DFT results

Compound  Symmetry  System  Theory  Atomic volume [A^3/atom]  experiment
InGa₄P₂As₃  No. 44  -  PET-OMAD-S (machine-learned potential)  22.7  -
Li2GeO3  Cmc21  -  vdW-DF-cx  10.8  volume 10.66 Å³/atom (diffraction)
HfO₂  No. 60  -  HSE06 hybrid DFT  12.1  HfO2 (P21/c): volume 11.53 Å³/atom (diffraction)
Sr₃AgSn₃  No. 12  -  r2SCAN meta-GGA  31.7  -
TiTa₄Cr₅  No. 123  -  DFT (PBEsol)  14.2  -
(O2)PdF5  P1  -  r²SCAN+rVV10  12.7  -
Sc₂Se  No. 186  -  r2SCAN meta-GGA  22.8  -
Na₂YRhO₄  No. 10  -  r2SCAN meta-GGA  12.0  -
LaPdIn  P-62m  -  r2SCAN meta-GGA  24.2  -
Sc₂HfZrAs₄  No. 10  -  r2SCAN meta-GGA  20.2  -
NiSe₂  No. 194  -  r²SCAN+rVV10  19.0  NiSe2 (Pa-3): volume 17.65 Å³/atom (diffraction)
Cs2Rb2AuI3  Cmmm  -  WC  47.7  -
TiTa₂Al₂  No. 127  -  r2SCAN meta-GGA  16.8  -
HfZrCu₂Ga₂  No. 187  ordering with P6̄m2 symmetry, 25% of pairs unlike  r²SCAN+rVV10  16.1  -
Cs₄Hg₃Zn₃Ge₂Se₁₂  No. 5  -  r2SCAN meta-GGA  31.4  -
Mg₂Zn₃S₂Se₃  No. 160  -  r2SCAN meta-GGA  22.7  -